First-principles data

According to PET-OMAD-S (machine-learned potential), CdS (Cmc21) has an average linear thermal expansion coefficient at 300 K of 3.200 ppm/°C, a macroscopic Grüneisen parameter at 300 K of 0.372, a Cp at 300 K of 46.38 J/(mol K) and an entropy at 298.15 K of 73.28 J/(mol K). Measurements on CdS (P63mc) find a Grüneisen parameter of 0.49 (298 K), a heat capacity of 47.38 J/(mol K) and a standard entropy of 70 J/(mol K) (298 K). Measurements on CdS (hexagonal, P63mc) find a linear thermal expansion coefficient of 4 10⁻⁶/K (300 K).
At the PBE level, rock salt KI shows an average linear thermal expansion coefficient at 300 K of 44.96 ppm/°C, a macroscopic Grüneisen parameter at 300 K of 1.625, a Cp at 300 K of 52.60 J/(mol K) and an entropy at 298.15 K of 109.82 J/(mol K). Experiment gives KI (Fm-3m) a linear thermal expansion coefficient of 43 10⁻⁶/K (313 K), a Grüneisen parameter of 1.63 (298.15 K, thermodynamic), a heat capacity of 52 J/(mol K) (270 K) and a standard entropy of 106.4 J/(mol K) (298 K).
At the PET-OMAD-S (machine-learned potential) level, rock salt CsF (Fm-3m) (at 2 GPa) shows an average linear thermal expansion coefficient at 300 K of 23.64 ppm/°C, a macroscopic Grüneisen parameter at 300 K of 1.521, a Cp at 300 K of 49.84 J/(mol K) and an entropy at 298.15 K of 88.70 J/(mol K). Measurements on CsF (B1, Fm-3m) at ambient pressure find a linear thermal expansion coefficient of 31.7 10⁻⁶/K (303 to 348 K) and a standard entropy of 88.3 J/(mol K) (298.15 K). Measurements on CsF (Fm-3m) at ambient pressure find a heat capacity of 51 J/(mol K) (298 K). Measurements on CsF (NaCl structure, Fm-3m) at ambient pressure find a Grüneisen parameter of 1.49 (298 K, thermal expansion data).
At the r2SCAN, harmonic level, SmPdSn (Pnma) shows a DFT (r2SCAN) vibrational entropy at T = 298 K of 130.5 J/(mol K), a min. cell-doubling phonon freq. (r2SCAN, imaginary as negative) of 42 cm^-1, a frequency of the top phonon branch at Γ at the r2SCAN level, ignoring LO-TO splitting of 187 cm^-1, a ⟨ωph⟩ (r2SCAN) of 108 cm^-1, a vibrational zero-point energy at the r²SCAN level of 20.1 meV per atom and a wavenumber of the largest imaginary mode at the r²SCAN level (written as negative, 0 if absent) of 0 cm^-1.